chalcopyrite CuInS$_{2}$; DFT-r2SCAN; mean coefficient of linear thermal expansion at T = 300 K 8.254 10⁻⁶/K; Gruneisen gamma at 300 K 1.007; molar heat capacity at constant pressure and 300 K 92.28 J/(mol K); standard entropy at 298.15 K 133.32 J/(mol K)
cubic perovskite BaNbO$_{3}$ (space group Pm-3m); DFT-PBEsol; mean coefficient of linear thermal expansion at T = 300 K 6.715 10⁻⁶/K; Gruneisen gamma at 300 K 1.502; molar heat capacity at constant pressure and 300 K 103.05 J/(mol K); standard entropy at 298.15 K 110.25 J/(mol K)
VWN$_{2}$ (space group P-62m); DFT-PBEsol; mean coefficient of linear thermal expansion at T = 300 K 4.734 10⁻⁶/K; Gruneisen gamma at 300 K 1.671; molar heat capacity at constant pressure and 300 K 73.80 J/(mol K); standard entropy at 298.15 K 59.84 J/(mol K)
Li$_{3}$ScPd$_{4}$ (space group Im-3m); PET-OMAD-S (machine-learned potential); mean coefficient of linear thermal expansion at T = 300 K 18.20 10⁻⁶/K; Gruneisen gamma at 300 K 1.874; molar heat capacity at constant pressure and 300 K 182.72 J/(mol K); standard entropy at 298.15 K 243.60 J/(mol K)
Pt$_{4}$Al$_{3}$Sn$_{5}$ (space group P-43m); PET-OMAD-S (machine-learned potential); mean coefficient of linear thermal expansion at T = 300 K 13.02 10⁻⁶/K; Gruneisen gamma at 300 K 2.207; molar heat capacity at constant pressure and 300 K 292.8 J/(mol K); standard entropy at 298.15 K 449.4 J/(mol K)
Ba$_{2}$SrSnO (space group P4/mmm); DFT-PBEsol; mean coefficient of linear thermal expansion at T = 300 K 17.07 10⁻⁶/K; Gruneisen gamma at 300 K 1.671; molar heat capacity at constant pressure and 300 K 123.50 J/(mol K); standard entropy at 298.15 K 224.55 J/(mol K)
B2 CoAl; DFT-r2SCAN; mean coefficient of linear thermal expansion at T = 300 K 8.480 10⁻⁶/K; Gruneisen gamma at 300 K 1.604; molar heat capacity at constant pressure and 300 K 43.32 J/(mol K); standard entropy at 298.15 K 40.78 J/(mol K) [experimental value: standard entropy = 54.4 J/(mol K) (cubic, 298 K)]
ordered Sc$_{0.8}$Al$_{0.2}$N (space group Immm); DFT-PBEsol; mean coefficient of linear thermal expansion at T = 300 K 10.09 10⁻⁶/K; Gruneisen gamma at 300 K 2.270; molar heat capacity at constant pressure and 300 K 38.16 J/(mol K); standard entropy at 298.15 K 30.78 J/(mol K)
fluorite CaF$_{2}$; DFT-PBEsol; mean coefficient of linear thermal expansion at T = 300 K 18.77 10⁻⁶/K; Gruneisen gamma at 300 K 1.783; molar heat capacity at constant pressure and 300 K 67.71 J/(mol K); standard entropy at 298.15 K 69.24 J/(mol K) [experimental value: linear thermal expansion coefficient = 19 10⁻⁶/K (fluorite, 273 to 373 K), Grüneisen parameter = 1.7 (fluorite), heat capacity = 67.03 J/(mol K) (fluorite, 298 K), standard entropy = 68.5 J/(mol K) (298 K)]
InPO$_{4}$ (space group I4$_{1}$/amd); DFT-r2SCAN; mean coefficient of linear thermal expansion at T = 300 K 5.818 10⁻⁶/K; CTE perpendicular to c at 300 K 7.179 10⁻⁶/K; c-axis coefficient of thermal expansion (CTE) at 300 K 3.098 10⁻⁶/K; Gruneisen gamma at 300 K 1.058; molar heat capacity at constant pressure and 300 K 100.44 J/(mol K); standard entropy at 298.15 K 97.02 J/(mol K)
alpha-Li$_{2}$O; DFT-PBEsol; mean coefficient of linear thermal expansion at T = 300 K 19.61 10⁻⁶/K; Gruneisen gamma at 300 K 1.357; molar heat capacity at constant pressure and 300 K 53.67 J/(mol K); standard entropy at 298.15 K 36.42 J/(mol K) [experimental value: linear thermal expansion coefficient = 33.6 10⁻⁶/K (300 to 1280 K, mean linear coefficient), heat capacity = 54.26 J/(mol K) (298 K), standard entropy = 37.6 J/(mol K) (298 K)]
ordered TiPtSi$_{0.75}$Ge$_{0.25}$ (space group P-43m); PET-OMAD-S (machine-learned potential); mean coefficient of linear thermal expansion at T = 300 K 6.963 10⁻⁶/K; Gruneisen gamma at 300 K 1.597; molar heat capacity at constant pressure and 300 K 67.98 J/(mol K); standard entropy at 298.15 K 83.01 J/(mol K)